Simulation summary

## monoclinic PtNb2Se6 (C2/m, monoclinic), P = 2 GPa
r²SCAN+rVV10 results
mean atomic volume: 21.2 Å³/atom

## tetragonal SrMgAg (P4/nmm, tetragonal)
r²SCAN results
mean atomic volume: 28.6 Å³/atom

## Cs2MgICl3 (Immm)
r²SCAN results
mean atomic volume: 36.3 Å³/atom

## beta-BeO, uniaxial [100] strain of -1%
Tersoff (force field) results
mean atomic volume: 7.9 Å³/atom
measured: unstrained BeO (P42/mnm): volume 6.97 Å³/atom (diffraction)

## SrZn4Sn (F-43m)
AM05 results
mean atomic volume: 19.6 Å³/atom

## TmPdSn (Pnma)
r²SCAN results
mean atomic volume: 21.3 Å³/atom

## monoclinic C12H14I2N2 (P21/c, monoclinic)
r²SCAN+rVV10 results
mean atomic volume: 11.4 Å³/atom

## tetragonal Cu2In2O2SSe (P4mm, tetragonal)
rev-vdW-DF2 results
mean atomic volume: 15.7 Å³/atom

## Pb3O2 (P4/nmm)
r²SCAN+rVV10 results
mean atomic volume: 23.4 Å³/atom

## Ag2HgPbS2Te2 (Fmm2)
SOGGA results
mean atomic volume: 28.5 Å³/atom

## orthorhombic Cs2Cd3Te4 (Ibam, orthorhombic)
r²SCAN+rVV10 results
mean atomic volume: 37.9 Å³/atom
measured: volume 37.08 Å³/atom (diffraction)

## rhombohedral SrAg2Al (R-3m, rhombohedral)
r²SCAN results
mean atomic volume: 24.7 Å³/atom

## Yb2Ti2O7 (Fd-3m)
HSE results
mean atomic volume: 11.4 Å³/atom
measured: volume 11.68 Å³/atom (diffraction)

## monoclinic LaRhGa2 (P21/m, monoclinic)
r²SCAN results
mean atomic volume: 20.1 Å³/atom

## MnCrO3 (P-1)
r²SCAN+U results
mean atomic volume: 10.0 Å³/atom

## tetragonal ZnCoS2 (P-4m2, tetragonal)
r²SCAN+rVV10 results
mean atomic volume: 18.6 Å³/atom

## tetragonal Sc2Bi2TeSe (P4mm, tetragonal), biaxial ε∥ = -1%, (100) plane
PET-OMAD-S (machine-learned potential) results
mean atomic volume: 25.1 Å³/atom

## PrAuZn (Pnma)
r²SCAN+rVV10 results
mean atomic volume: 21.7 Å³/atom

## tetragonal Ba2MgSe2Cl2 (I4/mmm, tetragonal)
BLYP results
mean atomic volume: 32.9 Å³/atom

## hexagonal Hf2VAl3 (P63/mmc, hexagonal)
r²SCAN results
mean atomic volume: 17.4 Å³/atom

## C7H7IN2S (P-1), at 2 GPa
PET-OMAD-S+D3(BJ) (machine-learned potential) results
remark: doubtful: it relaxed to a cell whose proportions differ from the given one's by over 8%
mean atomic volume: 10.3 Å³/atom

## trigonal Li2ZrF6
r²SCAN+D4 results
mean atomic volume: 10.9 Å³/atom
measured: volume 11.09 Å³/atom (diffraction)

## orthorhombic Sr3MoN4 (Pbca, orthorhombic)
r²SCAN results
mean atomic volume: 18.5 Å³/atom
measured: volume 18.28 Å³/atom (diffraction)

## hexagonal Zr3IrGa3Ge2 (P-62m, hexagonal)
r²SCAN results
mean atomic volume: 17.3 Å³/atom

## PbS2O3 (Pbca)
r²SCAN+rVV10 results
mean atomic volume: 16.4 Å³/atom
measured: volume 16.68 Å³/atom (293 K, diffraction)

## trigonal NbW3Se5Te3 (P3m1, trigonal), uniaxial [0001] strain of +3%
rVV10 results
mean atomic volume: 24.2 Å³/atom

## monoclinic NbVCo2Sn2 (Pm, monoclinic)
r²SCAN results
mean atomic volume: 16.7 Å³/atom

## rhombohedral CuFeO3 (R-3, rhombohedral)
r²SCAN+U results
mean atomic volume: 9.8 Å³/atom

## triclinic AgCo(SO4)2 (P-1, triclinic)
r²SCAN+U results
mean atomic volume: 11.6 Å³/atom

## CaLi2SiSTe3 (Cm)
GGA-PBEsol results
mean atomic volume: 25.1 Å³/atom

## Ra2Ca2Sb2O (I4/mmm)
r²SCAN+rVV10 results
mean atomic volume: 31.5 Å³/atom

## rhombohedral Sc3N2 (R-3m, rhombohedral)
HSE results
mean atomic volume: 14.2 Å³/atom